DFT results

crystal	space group	system	functional	mean atomic volume [Å³/atom]	observed
Sc2SeTe2	R3m, #160	-	r2SCAN+rVV10	28	-
Na2IrN	P-3m1, #164	-	r2SCAN	18	-
SnF4	I4/mmm	-	r2SCAN+D3	13	volume 13.01 Å³/atom (diffraction)
Cs2TiF6	P-3m1	-	r2SCAN	18	volume 18.59 Å³/atom (295 K, diffraction)
TiSi4C5	I-4, #82	-	WC	11	-
LaCu2BiO2S2	P4mm, #99	-	HSE06	17	-
MnNi0.25Co0.75Si	Pnma, #62	substitutionally disordered alloy	r2SCAN	12	-
Mg2HfO4	Fd-3m, #227	under 8 GPa	r2SCAN	11	-
Co5PdNi2	R3m, #160	under 15 GPa	r2SCAN	11	-
RuCuIr2	Fm-3m, #225	-	r2SCAN	14	-
Fr2TlYbF6	Fm-3m, #225	-	r2SCAN	22	-
CaNiPN	P4/nmm, #129	-	PBEsol	13	-
CsCoO2	Cmce, #64	-	r2SCAN+U	19	-
Cu3Sn	P63/mmc, #194	(11-20) in-plane biaxial strain of +1.5%	PBEsol	14	unstrained Cu3Sn (Cmcm): volume 14.29 Å³/atom (293 K, diffraction)
V4As2N	Pbam, #55	-	r2SCAN	13	-
scheelite strontium tungstate	-	-	revTPSS	15	-